Computed values

rock-salt ZrN (Fm-3m), +1.2% uniaxial strain along [001]
functional: PET-OMat-S (machine-learned potential)
energy difference ΔE with respect to the unstrained lattice: 2.209 meV atom⁻¹
tension-positive uniaxial stress: 4.794 GPa

orthorhombic GaRuMg (Pmmm)
functional: DFT (r2SCAN)
perceptual lightness L*: 72
CIE a*: 1
b* (CIELAB color): 12
CIE 1976 a,b chroma: 12

orthorhombic AlBeNa3Si2O8 (P21212)
functional: DFT (r2SCAN)
total magnetic moment per atom: 0.00 Bohr magnetons per atom

hexagonal GaZnHf (P63/mmc)
functional: DFT (r2SCAN)
perceptual lightness L*: 75
CIE a*: 0.00
b* (CIELAB color): 4
CIE 1976 a,b chroma: 4

CoW23N48 (C2)
functional: DFT (r2SCAN)
E_f: -0.21 eV per atom

B2 TlCl
functional: r²SCAN0
computed VBM–CBM gap: 3.80 eV
experiment: band gap 3.25 eV (CsCl structure, 4.2 K, indirect, X6+ to R6-)

monoclinic Sn2Be2As3P (C2)
functional: DFT (r2SCAN)
remark: signs depend on the cell's orientation
Pockels tensor component r61: -0.98 pm/V
Pockels tensor component r43: 0.86 pm/V
Pockels tensor component r41: 0.84 pm/V
Pockels tensor component r32: 0.70 pm/V
Pockels tensor component r12: -0.69 pm/V
Pockels tensor component r52: 0.43 pm/V

CaWON2 (P1), holes
functional: r²SCAN+SOC
remark: The undoped crystal's own electrons and holes change the coefficient by 10 μV/K or more up to 10¹⁸ per cm³ at 900 K, and the second set's often at heavier doping and lower temperature too. Those values hang on the gap, and on giving electrons and holes the same relaxation time. r2SCAN usually makes a gap too narrow. HSE06 gives these bands a gap of 1.62 eV
900 K Seebeck coefficient when doped to 1e+18 carriers per cubic centimeter: 504 uV/K
900 K Seebeck coefficient when doped to 1e+19 carriers per cubic centimeter: 507 uV/K
900 K Seebeck coefficient when doped to 1e+20 carriers per cubic centimeter: 312 uV/K
900 K Seebeck coefficient when doped to 1e+21 carriers per cubic centimeter: 122 uV/K

Rb3I2Br (P-3m1)
functional: r²SCAN+rVV10
DOS effective mass md* of the conduction band: 0.36 m_e
effective conduction band density of states (300 K): 5.4e+18 per cm³
energy of the next conduction band above the lowest one: 1.24 eV
mh*: 3.3 m_e
density-of-states mass md* for holes: 4.7 m_e
300 K effective density of valence-band states NV: 2.6e+20 per cm³

tetragonal Nb2S (P4/nmm), +1% uniaxial strain along [110]
functional: rVV10
lowest Γ-point phonon frequency excluding acoustic modes (imaginary reported as negative): 64.91 cm-1

trigonal Hg4SeS3 (P3221)
functional: r²SCAN+rVV10
E_f: -0.24 eV per atom

double perovskite Ba2MnWO6 (Fm-3m)
functional: PBEsol+U
highest polar longitudinal optical phonon frequency: 706 cm-1

tetragonal CuSrO2, -1.2% biaxial strain in the (100) plane
functional: DFT (r2SCAN)
unit cell dimension c: 3.407 Å
calculated density: 5.874 g/cm³
mean nearest-neighbor separation: 2.101 Å
distance from strontium to the closest atom in its first coordination shell: 2.574 Å
distance from strontium to the furthest atom in its first coordination sphere: 2.604 Å
lattice strain Δd/d0 of the (100) planes: 0.804 %
experiment: unstrained CuSrO2 (Cmcm): density 5.32 g/cm³ (single crystal, X-ray density); unstrained CuSrO2 (P4/mmm): a = 3.928, c = 3.433 Å

tetragonal In4LaBa3 (P4/mmm)
functional: DFT (r2SCAN)
remark: metallic, and in good metals electrons carry most of the heat
Pugh's ratio B/G: 1.69
vl: 3.00 km/s
transverse speed of sound: 1.73 km/s
average acoustic velocity: 1.92 km/s
TD: 171 K
minimum lattice contribution to the thermal conductivity: 0.32 W/m·K

chalcopyrite AlInAs2, C_As center
functional: hybrid DFT (HSE06)
ε(1-/0) − Ev: 0.04 eV
Ec − ε(1-/0): 1.60 eV

tetragonal Pb4CdS5 (I4/mmm)
functional: DFT (r2SCAN)
hole effective mass mh* harmonically averaged over directions: 0.257 m_e

cubic CoMn2Ti (F-43m)
functional: DFT (r2SCAN)
E_f: -0.13 eV per atom

orthorhombic CuBa3Sb2O9 (Cmc21)
functional: hybrid DFT (HSE06)
largest unsigned sphere-projected magnetic moment among copper sites: 0.74 Bohr magnetons

tetragonal MgK2SiSe4 (I-42m)
functional: hybrid DFT (HSE06)
computed VBM–CBM gap: 3.71 eV

tetragonal RbTl3S2 (P-4m2), at 0.5 GPa
functional: hybrid DFT (HSE06)
remark: doubtful
computed direct band gap: 0.622 eV

monoclinic Be2ZnSe3 (Cc), free holes
functional: r²SCAN+SOC
peak relaxation-time-normalized power factor at 600 K with S at least 100 μV K⁻¹ in absolute value: 26 ×10¹⁰ W/(m K² s)

cubic Cu4PtNb (F-43m)
functional: DFT (r2SCAN)
E_f: -0.19 eV per atom

monoclinic Cd4Mg2TeSSe4 (C2/m), -0.75% biaxial strain in the (001) plane
functional: DFT (PBEsol)
lowest Γ-point phonon frequency excluding acoustic modes (imaginary reported as negative): -32.63 cm-1

monoclinic LuRbGeSe3 (P21/m)
functional: r²SCAN+rVV10
effective mass of holes in the b direction: 0.44 m_e
effective hole mass mh parallel to [101]: 1.0 m_e